r2SCAN+rVV10 run on MnRa₂As₂ in Ibam finished: E above hull = 0.0 meV atom⁻¹, cohesion energy = 3.66 eV/atom, D_calc = 6.70 g/cm3, DFT+SOC formation energy = -1.073 eV/atom
r2SCAN+rVV10 run on Rh₄BaSb₁₂ in Im3̄ finished: plasma frequency ωp = 2.02 eV, RMS Fermi velocity = 2.91 ×10⁵ m/s, resistivity–mean free path product (ρλ) = 37.9 ×10⁻¹⁶ Ω m²
DFT (r2SCAN) run on Hf2CAs in R3m finished: occupied As 4p band centre relative to EF = -2.89 eV
hybrid DFT (HSE06) run on NiCo₂W₃Ti₆ in Cmmm finished: Poisson's ratio νH in the Hill approximation = 0.372, polycrystalline P-wave velocity = 5.221 km/s, polycrystalline shear wave velocity = 2.357 km/s, Debye temperature from elastic constants = 324.6 K
hybrid DFT (HSE06) run on ordered Hf₀.₈₇₅Zr₀.₁₂₅O₂ in P1̄, fluorine-for-oxygen substitution, atomic position 2i: 0.24, 0.95, 0.36 (remark: further charges may be stable) finished: (0/+) charge transition level above the VBM = 5.12 eV, (0/+) charge transition level below the CBM = 0.46 eV
r2SCAN+rVV10 shifted to the HSE06 gap run on LaRb₂CsBr₆ in P2₁/c finished: photon energy at which the direct absorption coefficient reaches 1 μm⁻¹ = 5.81 eV, calculated onset–gap separation (E_onset − E_gap) = 0.10 eV, photon energy at which the direct absorption coefficient reaches 10 μm⁻¹ = 5.90 eV, α_direct at λ = 589 nm = 0.00 per μm, maximum theoretical PV efficiency for a 0.5-micrometer-thick absorber (direct absorption only) = 0.0 %
r2SCAN+rVV10 with HSE06 band edges run on Al₂Se₃ in Cc, vacant selenium site, 4a (0.14, 0.42, 0.36), allowed μi giving the lowest defect ΔHf finished: formation energy ΔEf with the Fermi level at the center of the bandgap = 0.83 eV
DFT (r2SCAN) run on Sc₂Sr₂Ge₂O in I4/mmm finished: stiffness matrix element C11 = 145 GPa, stiffness matrix element C12 = 53.8 GPa, stiffness matrix element C13 = 23.6 GPa, stiffness matrix element C33 = 89.7 GPa, stiffness matrix element C44 = 39.9 GPa, stiffness matrix element C66 = 81.1 GPa
hybrid DFT (HSE06) run on BaGe4O9 in P321, interstitial Ge (remark: further charges may be stable) finished: (2+/4+) charge transition level above the VBM = 2.47 eV, (2+/4+) charge transition level below the CBM = 2.72 eV, (0/2+) charge transition level above the VBM = 4.14 eV, (0/2+) charge transition level below the CBM = 1.06 eV
DFT (r2SCAN) run on Pd₅YS in P4/mmm finished: ρλ along the worst axis = 23.1 ×10⁻¹⁶ Ω m²
DFT-PBEsol run on HfTiNbN3 in I4mm, at 4.5 GPa finished: min. optical phonon freq. at Γ (imag. as negative) = 134.5 1/cm
rev-vdW-DF2 run on GaRhLi₂ in F4̄3m finished: min. optical phonon freq. at Γ (imag. as negative) = 180.5 1/cm
DFT (r2SCAN) run on LiNaTeS₃ in P2₁/m finished: Li–S nearest-neighbor distance = 2.41 Å, Te–S nearest-neighbor distance = 2.50 Å, Na–S nearest-neighbor distance = 2.85 Å
r2SCAN with HSE06 band edges run on SrSiN₂ in P2₁/c, lithium-for-strontium substitution (remark: further charges may be stable) finished: number of unpaired spins in charge state 0 = 1, number of unpaired spins in charge state -1 = 0.00
r2SCAN+rVV10 run on delafossite CuCrO₂(11̄02)/monoclinic Ga₂O₃(100) junction finished: separation work = 1.97 J m-2, shortest interfacial contact distance = 1.94 Å, interface dipole = -0.07 eV
r2SCAN with HSE06 band edges run on wurtzite ZnO in P6₃mc, tin-for-zinc substitution (remark: further charges may be stable) finished: (+/2+) charge transition level above the VBM = 2.40 eV, (+/2+) charge transition level below the CBM = 0.13 eV
AM05 run on PdSe in P4₂/mbc finished: a = 11.574 Å, length of lattice vector c = 7.007 Å [expt.: a = 11.565, c = 6.998 Å (153 K, diffraction)]
r2SCAN+rVV10 and r2SCAN run on NH₄NaPO₃F·H₂O in Pc finished: stiffness matrix element C46 = 0.7 GPa
r2SCAN+rVV10 run on WLiKS₄ in P2₁/m finished: E above hull = 65 meV atom⁻¹, cohesion energy = 4.34 eV/atom, D_calc = 3.36 g/cm3, DFT+SOC formation energy = -1.015 eV/atom
DFT (r2SCAN) run on Al₇Cu₂Mg₃ in R3̄m finished: average volume per atom = 17 Å^3/atom
DFT (r2SCAN) run on Rh₃Co₂V₃ in Pmmm finished: net magnetization = 0.0 μB/atom
hybrid DFT (HSE06) run on MnBaBr₅ in C2/c finished: calculated band gap = 1.4 eV
hybrid DFT (HSE06) run on Cs3NdAs2O6 in P-3m1 (remark: 4f levels left out) finished: calculated band gap = 4.4 eV
PET-OMat-S (machine-learned potential) run on Rh₃Cr₂ in I4/mmm (remark: without LO-TO splitting) finished: highest phonon wavenumber at q = 0 (without LO–TO splitting) = 215 1/cm